DFT results

compound & symmetry & system & method & remark & result & experiment \\
\hline
BaY2F8 & C2/m & electrons & r2SCAN + spin-orbit coupling & - & maximum power factor divided by relaxation time at 300 K with a Seebeck coefficient magnitude of at least 100 μV/K 7.4 ×10¹⁰ W/(m K² s) & - \\
NiGe(101)/Ge(111) interface with N substituted for Ge & - & sheet concentration of 1.79×10¹⁴ atoms/cm² & HSE06 & another sort of site lies lower; a coarse k-mesh; an idealized interface; the same calculation in r2SCAN failed its lab check & Schottky barrier height change for electrons relative to the clean interface 0.15 eV & - \\
(123) Cs$_2$Cd$_3$Te$_4$ surface & Ibam, No. 72 & - & r2SCAN+rVV10 & - & surface formation energy 0.31 J m⁻² & - \\
SrIn$_2$Se$_4$ & I422, No. 97 & - & r2SCAN+rVV10 & - & average partial charge on strontium by Bader partitioning 1.57 e; average partial charge on indium by Bader partitioning 1.11 e; average partial charge on selenium by Bader partitioning -0.95 e & - \\
CrO$_3$ (chromium trioxide) & Amm2, No. 38 & - & r2SCAN+rVV10 shifted to the HSE06 gap & - & direct optical absorption onset E$_{onset}$ at 1 μm⁻¹ 3.47 eV; calculated absorption edge offset above E$_g$ 0.65 eV; direct optical absorption onset E$_{onset}$ at 10 μm⁻¹ 3.65 eV; direct absorption coefficient at 589 nm 0.00 per μm; maximum theoretical PV efficiency for a 0.5-micrometer-thick absorber (direct absorption only) 1.1 % & - \\
beta-indium monoselenide & - & - & HSE06 & - & calculated maximum gap around the Fermi energy 1.223 eV; calculated electronic gap between occupied and empty levels 1.223 eV & band gap 1.34 eV (single crystal, 17 K, optical absorption edge) \\
kesterite copper zinc germanium sulfide & - & Al substitutional on Zn, in the growth limit that most favours this defect & r2SCAN with HSE06 band edges & - & formation energy for E$_F$ in the middle of the band gap 0.53 eV & - \\
Pm-3n Nb3Ge(111) on P63/mmc BN(0001) & - & - & r2SCAN+rVV10 with HSE06 band edges & this method failed a lab check: a barrier's change between two metals on one substrate & electron injection barrier 1.98 eV; hole injection barrier 3.53 eV & - \\
Ni$_4$AuAl$_3$ & P4/mmm, No. 123 & neutral Ni-on-Al antisite (site 3 of 3), relative to the pure elements, supercell of 32 atoms & r²SCAN & - & E$_f$ 1.40 eV & - \\
C$_{15}$H$_9$N$_3$O$_2$ & P$\bar{1}$, No. 2 & - & r2SCAN+rVV10 & - & mean atoms-in-molecules (AIM) basin volume for C 9.2 Å^3; mean atoms-in-molecules (AIM) basin volume for H 6.0 Å^3; mean atoms-in-molecules (AIM) basin volume for O 17.2 Å^3; mean atoms-in-molecules (AIM) basin volume for N 13.3 Å^3 & - \\
HfCrAl$_6$ & P4/mmm, No. 123 & - & r²SCAN & - & ε″ (interband, 0.5 eV) 48; ε″ (interband, 0.75 eV) 47; ε″ (interband, 1 eV) 35; ε″ (interband, 1.25 eV) 32; ε″ (interband, 1.5 eV) 28; ε″ (interband, 2 eV) 26 & - \\
Ga$_2$MoO$_6$ & P4$_2$/mnm, No. 136 & - & r2SCAN+U & - & crystal density 5.93 g/cc & - \\
Al$_2$SiSe & I$\bar{4}$2d, No. 122 & - & r²SCAN & - & phononic thermal conductivity κ$_{ph}$ parallel to the crystallographic a axis at 300 K from the BTE at the r2SCAN level 18.49 W m⁻¹ K⁻¹; κ$_{lat}$,b (300 K, BTE, r2SCAN) 18.49 W m⁻¹ K⁻¹; lattice thermal conductivity κ$_L$ in the c direction at 300 K from the phonon BTE with the r2SCAN functional 17.46 W m⁻¹ K⁻¹; MFP below which phonons contribute 50% of κ$_{lat}$ at 300 K (r²SCAN, BTE) 118.7 nm; r2SCAN-BTE orientationally averaged lattice thermal conductivity at 300 K in the isotopically pure limit 19.00 W m⁻¹ K⁻¹; 4-phonon to total scattering rate ratio for heat-carrying modes (phonon BTE, r2SCAN, 300 K) 7.5 % & - \\
FeCrO$_3$ & R$\bar{3}$, No. 148 & - & r²SCAN & - & crystal density 5.26 g/cc; formation energy ΔE$_{cp}$ relative to the most competing phases 10 meV per atom; cohesive energy E$_c$ 5.38 eV atom⁻¹ & FeCrO3 (R-3c): density 5 g/cm³ \\
scandium aluminate perovskite & - & - & r²SCAN & - & C$_{11}$ 460 GPa; C$_{12}$ 159 GPa; C$_{13}$ 140 GPa; C$_{22}$ 324 GPa; C$_{23}$ 140 GPa; C$_{33}$ 414 GPa & - \\
Ag$_2$HgGeTe$_3$Se & Cm, No. 8 & - & r2SCAN + spin-orbit coupling & The undoped crystal's own electrons and holes change the coefficient by 10 μV/K or more up to 10¹⁸ per cm³ at 300 K, up to 10¹⁹ at 600 K and up to 10²⁰ at 900 K, and the second set's often at heavier doping and lower temperature too. Those values, of which some even have their sign reversed, hang on the gap, and on giving electrons and holes the same relaxation time. r2SCAN usually makes a gap too narrow. HSE06 gives these bands a gap of 0.38 eV & Seebeck coefficient S of the undoped material at 300 K -72 uV/K; Seebeck coefficient S of the undoped material at 600 K -93 uV/K; Seebeck coefficient S of the undoped material at 900 K -94 uV/K & - \\
PdS (palladium sulfide) & P4$_2$/mmc, No. 131 & - & r²SCAN & - & C$_{11}$ 160 GPa; C$_{12}$ 46.3 GPa; C$_{13}$ 102 GPa; C$_{33}$ 247 GPa; C$_{44}$ 12.2 GPa; C$_{66}$ 7.8 GPa & - \\
C$_5$H$_{12}$MgN$_2$O$_9$ & P$\bar{1}$, No. 2 & - & r2SCAN+rVV10 & - & average partial charge on nitrogen by Bader partitioning -1.36 e; average partial charge on hydrogen by Bader partitioning 0.59 e; average partial charge on magnesium by Bader partitioning 1.77 e; average partial charge on carbon by Bader partitioning 1.12 e; average partial charge on oxygen by Bader partitioning -1.29 e & - \\
(11$\bar{1}$) LuCu$_2$O$_4$ surface & C2/c, No. 15 & top layer O, then O and 3 Cu, from the bulk band edges & r²SCAN & - & surface ionisation energy 6.82 eV & - \\
V$_4$SiSe$_4$S$_4$ & F$\bar{4}$3m, No. 216 & - & r²SCAN & - & vibrational Helmholtz energy A$_{vib}$ at 50 K 42 meV per atom; vibrational Helmholtz energy A$_{vib}$ at 100 K 40 meV per atom; vibrational Helmholtz energy A$_{vib}$ at 200 K 26 meV per atom; vibrational Helmholtz energy A$_{vib}$ at 298 K 2 meV per atom; vibrational Helmholtz energy A$_{vib}$ at 600 K -111 meV per atom; vibrational Helmholtz energy A$_{vib}$ at 1000 K -319 meV per atom & - \\
C4H11NO2Te & Pmn21 & - & SevenNet-0+D3(BJ) (machine-learned potential) & doubtful: it relaxed to a cell whose proportions differ from the given one's by over 8% & softest optical mode frequency at q = 0 (negative if unstable) -30.20 cm-1 & - \\
grossite (calcium dialuminate) & - & Mg substitutional on Al, 8f position, fractional coordinates 0.12, 0.44, 0.74, synthesis conditions most favouring the defect & r2SCAN with HSE06 band edges & further charges may be stable & formation energy for E$_F$ in the middle of the band gap 0.66 eV & - \\
Al3Zr & P4/mmm & - & r²SCAN & - & density of states within about 0.2 eV of the Fermi energy 0.688 states/eV per atom; average electron speed at the Fermi level 4.509 10⁵ m/s & - \\
zinc-blende indium phosphide & F$\bar{4}$3m, No. 216 & - & r2SCANh, of the electrons alone, at long wavelengths & - & optical birefringence 0.000; real part of the refractive index 3.013 & refractive index 3.5 (at 920 nm) \\